First-principles data

InY6Si2Te3 (C2/m, #12) by r2SCAN+rVV10 → interband ε2 (0.5 eV) 29, interband ε2 (0.75 eV) 20, interband ε2 (1 eV) 17, interband ε2 (1.25 eV) 15, interband ε2 (1.5 eV) 12, interband ε2 (2 eV) 9.4
Ca2NiRhO6 (C2/m) by r2SCAN+U shifted to the HSE06 gap → calculated onset above band gap 0.00 eV, onset of direct absorption at 10 per μm 1.30 eV, direct absorption at 589 nm 53 per μm, efficiency of an ideal solar cell 0.5 μm thick by direct absorption 31.2 %
selenium dioxide (SeO2) (Pmc21, #26), +1.5% biaxial strain in the (100) plane, other dimensions held by TASK → median energy of the optical transitions 8.243 eV
TiCoSi (P4/nmm), at 15 GPa by HSE → lowest optical phonon at the zone centre (negative if imaginary) 193.4 cm⁻¹
scandium iron boride (ScFeB4) (Pbam, #55), (211) surface, ScFeB4-terminated, with ScFeB4 beneath by r²SCAN → work function 4.5 eV
CaYPd8B2 (P6/mmm) by r²SCAN → interband ε2 (3 eV) 11, interband ε2 (5 eV) 5.5
InS (P63/mmc) by rVV10 → lowest optical phonon at the zone centre (negative if imaginary) 23.68 cm⁻¹
Ga3Al5Sb7As (R3m) by HSE → calculated band gap 0.8 eV
Fe5Co3 (P4/mbm) by r²SCAN → density 8.31 g/cm³, energy above competing phases -1 meV/atom, cohesive energy 4.87 eV/atom, states at Fermi level 0.25 per eV per atom
lanthanum calcium oxyborate (Ca4LaO(BO3)3) (Cm, #8), vacant Ca site (VCa), site 4b at 0.13 0.32 0.34, in the growth that favours it most by r2SCAN with HSE06 band edges (remark: further charges may be stable) → formation energy with Fermi level at valence band top (charge +2) 4.44 eV, formation energy with Fermi level at valence band top (charge -1) 4.54 eV, formation energy with Fermi level at valence band top (charge -2) 6.62 eV
Bi2O2Te (I4/mmm), +1.6% biaxial strain in the (110) plane, other dimensions held by PBEsol+D3 → calculated band gap 0.0 eV
CaSiSeO6 (P312, #149) by r²SCAN → formation energy -2.1 eV per atom
amorphous W70B18Nb12 by r²SCAN (remark: a learned potential made the glass) → density 15.9 g/cm³
alpha-lithium oxide, +2.4% biaxial strain in the (110) plane, other dimensions held by r²SCAN → lowest optical phonon at the zone centre (negative if imaginary) 398.1 cm⁻¹, mean electronic relative permittivity 2.746, long-wavelength refractive index (mean over directions) 1.657 [experimental value: unstrained Li2O (Fm-3m): electronic permittivity 2.68 (infrared reflectivity), refractive index 1.644 (at 589 nm, handbook value)]
cubic LiF(100) grown on orthorhombic Sc2S3(111) by r2SCAN+rVV10 with HSE06 band edges → valence offset (film less substrate) -4.34 eV, conduction offset (film less substrate) 5.58 eV
Sr10O(PO4)6 (P3) by r²SCAN (remark: has imaginary modes) → electronic permittivity 2.78, refractive index 1.67, birefringence 0.001, reflectance below the gap 0.062, electronic polarisability 53.0 Å³ per formula unit, highest polar longitudinal frequency 1111 cm-1
intermetallic NbPd8Zn2 (C2/m, #12) by r²SCAN → absorption of a small sphere in water (400 to 700 nm) 11 μm²/μm³, absorption of a small sphere in water (700 to 1350 nm) 3.6 μm²/μm³
intermetallic Sr2In2Al (C2/m, #12) by r²SCAN → mean Bader basin volume (Sr) 22.4 Å³, mean Bader basin volume (In) 41.6 Å³, mean Bader basin volume (Al) 26.3 Å³
Hf6CN2 (P-31m) by r²SCAN → shear modulus 82 GPa, Young's modulus 212 GPa
amorphous Ge50Se38Te12 by r2SCAN+rVV10 (remark: a learned potential made the glass; this method failed its lab check; its conductivities tend to be low) → Allen-Feldman thermal conductivity at 300 K 0.198 W/(m K), thermal diffusivity at 300 K 0.136 mm²/s
AlPNCl5 (P-1) by r2SCAN+rVV10 → mean Bader basin volume (Al) 4.2 Å³, mean Bader basin volume (P) 5.3 Å³, mean Bader basin volume (N) 19.6 Å³, mean Bader basin volume (Cl) 34.2 Å³
Ag2BaSiSe2Te2 (Fmm2, #42), +1% uniaxial strain along [001] by SOGGA → volume 27 Å³ per atom
Tm on a GaSb(110) substrate by r2SCAN with HSE06 band edges (remark: this method failed a lab check: a barrier's change between two contacts on one III–V crystal; this method failed a lab check: a barrier's change between two nitrides or other such compounds on Si or Ge; 4f levels left out) → electron barrier 0.20 eV, hole barrier 0.33 eV
vanadium palladium sulfide (VPdS2) (P-6m2, #187) by HSE → lowest optical phonon at the zone centre (negative if imaginary) 112.3 cm⁻¹
strontium thioaluminate (SrAl2S4) (Cccm, #66), (011) surface, terminated by 2 S, with Al beneath, from the bulk band edges by HSE → surface electron affinity 2.3 eV
C4N2S6F16As2 (P-1, #2) by r2SCAN+rVV10 shifted to the HSE06 gap → refractive index at long wavelengths 2.19, electronic permittivity 4.80, birefringence at long wavelengths 0.965, birefringence at 589 nm 2.108, onset of direct absorption at 1 per μm 1.23 eV
4H-SiC (P63mc), Ge on Si's site next to Mg on Si's site by HSE → binding energy (positive if they attract) (Ge_Si(0) + Mg_Si(+1) → Ge_Si–Mg_Si(+1)) -0.04 eV, binding energy (positive if they attract) (Ge_Si(0) + Mg_Si(0) → Ge_Si–Mg_Si(0)) -0.05 eV, binding energy (positive if they attract) (Ge_Si(0) + Mg_Si(-1) → Ge_Si–Mg_Si(-1)) -0.04 eV, binding energy (positive if they attract) (Ge_Si(0) + Mg_Si(-2) → Ge_Si–Mg_Si(-2)) -0.10 eV
C8H11Cl2N3O4 (P-1) by r2SCAN+rVV10 → energy above hull 266 meV/atom, cohesive energy 4.54 eV/atom, density 1.65 g/cm³
intermetallic Nb3Mn2Ga3 (Immm, #71) by r²SCAN → states at the Fermi level per eV per atom of its element (Nb 4d) 0.68, states at the Fermi level per eV per atom of its element (Mn 3d) 0.61, states at the Fermi level per eV per atom of its element (Ga 4s) 0.024, states at the Fermi level per eV per atom of its element (Ga 4p) 0.17
Cd(OH)F (Pmn21) by HSE06+D3 → formation energy -1.6 eV per atom
manganese gold nitride (Mn3AuN) (Pm-3m, #221) by r²SCAN → elastic constant (C11) 277 GPa, elastic constant (C12) 89.9 GPa, elastic constant (C44) 90.1 GPa
hafnium trisulfide (HfS3) (P21/m, #11) by r2SCAN+rVV10 → hole density of states mass 2.1 m_e, effective density of valence states at 300 K 7.8e+19 per cm³, distance to the next valence band 0.01 eV